{"compound": "Rb2LiCu3F12", "space_group": "R-3m", "method": "r2SCAN", "hole mass (in the ab plane) [m_e]": 18, "hole mass (along c) [m_e]": 16}
{"compound": "413 MAX phase AlTi4N3(0001) on top of orthorhombic CaNb2O4(010)", "method": "r²SCAN+rVV10", "remark": "this method failed a lab check: work of separation", "work of separation [J/m²]": 1.16}
{"compound": "α-O7V2Zn2", "system": "p-type conduction", "method": "r²SCAN + SOC", "Seebeck coefficient at 900 K (doping 1e+18 per cm³) [μV/K]": 758, "Seebeck coefficient at 900 K (doping 1e+19 per cm³) [μV/K]": 560, "Seebeck coefficient at 900 K (doping 1e+20 per cm³) [μV/K]": 362, "Seebeck coefficient at 900 K (doping 1e+21 per cm³) [μV/K]": 164}
{"compound": "CsCl-type BrRb", "system": "conduction-band electrons", "method": "HSE06 + SOC", "Seebeck coefficient at 300 K (doping 1e+18 per cm³) [μV/K]": -346, "Seebeck coefficient at 300 K (doping 1e+19 per cm³) [μV/K]": -162, "Seebeck coefficient at 300 K (doping 1e+20 per cm³) [μV/K]": -45}
{"compound": "La-Y-Mg compound La2YMg3", "space_group": "P4/mmm, no. 123", "method": "r2SCAN", "states at the Fermi level per eV per atom of its element (La 5d)": 1.66, "states at the Fermi level per eV per atom of its element (La 4f)": 0.15, "states at the Fermi level per eV per atom of its element (Y 4d)": 1.53}
{"compound": "Mg-V-Ir compound MgVIr2", "space_group": "P4/mmm, no. 123", "method": "r²SCAN + SOC", "spin magnetisation [T]": 0.12}
{"compound": "Ge2O5Sr", "space_group": "Cmce, no. 64", "system": "at T = 600 K", "method": "r2SCAN", "lattice thermal conductivity [W/(m K)]": 1.8, "isotopically pure lattice thermal conductivity [W/(m K)]": 1.9, "lattice thermal conductivity in 100 nm grains [W/(m K)]": 1.7, "lattice thermal diffusivity [mm²/s]": 0.56, "isochoric heat capacity [MJ/(m³ K)]": 3.31, "heat capacity weighted anharmonic linewidth percent of frequency": 5.9}
{"compound": "Au-Sn-Bi compound Au3SnBi3", "space_group": "R-3, no. 148", "method": "HSE06", "remark": "doubtful: it includes the strain energy of another functional's geometry", "energy of formation [eV/atom]": 0.05}
{"compound": "SrIrGe3", "space_group": "I4mm", "method": "r2SCAN", "states at the Fermi level per eV per atom of its element (Sr 4d)": 0.20, "states at the Fermi level per eV per atom of its element (Ir 5d)": 0.39, "states at the Fermi level per eV per atom of its element (Ge 4s)": 0.043, "states at the Fermi level per eV per atom of its element (Ge 4p)": 0.26}
{"compound": "cesium strontium zinc fluoride Cs3SrZn2F9", "space_group": "P-3m1, no. 164", "method": "r2SCAN", "energy above hull [meV/atom]": 29, "cohesive energy [eV/atom]": 4.06, "density [g/cm³]": 5.20}
{"compound": "Mo2S4Te2W", "space_group": "P3m1, no. 156", "method": "r²SCAN+rVV10", "wavelength (dip in reflectance) [nm]": 400, "reflectance (dip in reflectance) [%]": 40}
{"compound": "BaHgSe2", "space_group": "Pmc21", "system": "on the r2SCAN+rVV10 structure", "lab value": "band gap = 1.56 eV (optical diffuse reflectance spectroscopy)", "method": "r²SCAN0", "calculated band gap [eV]": 2.33}
{"compound": "IrNiCu", "space_group": "I4mm", "system": "at 7.5 GPa", "method": "r2SCAN", "lowest optical phonon at the zone centre (negative if imaginary) [cm⁻¹]": 150.1}
{"compound": "MoAlB MAB phase", "space_group": "Cmcm", "method": "r2SCAN", "plasma energy [eV]": 3.1, "root mean square Fermi speed [×10⁶ m/s]": 0.44, "coupling weighted logarithmic mean phonon energy [meV]": 32, "coupling weighted root mean square phonon energy [meV]": 42, "lambda times mean square phonon energy [meV²]": 380, "phonon energy below which half of lambda lies [meV]": 31}
{"compound": "lithium manganese iron fluoride LiMnFeF6", "space_group": "P321, no. 150", "method": "r²SCAN+U and HSE06", "largest longitudinal e [C/m²]": 0.04, "largest longitudinal d [pC/N]": 1.5, "largest shear d [pC/N]": 6.6, "size of hydrostatic d [pC/N]": 0.0, "largest longitudinal g [mV m/N]": 19.8, "largest thickness coupling k2 [%]": 0.0}
{"compound": "sellaite (F2Mg)", "system": "relaxed from the Pnnm structure", "lab value": "band gap = 12.4 eV (reflectance)", "method": "PBEsol", "calculated smallest direct gap [eV]": 6.917}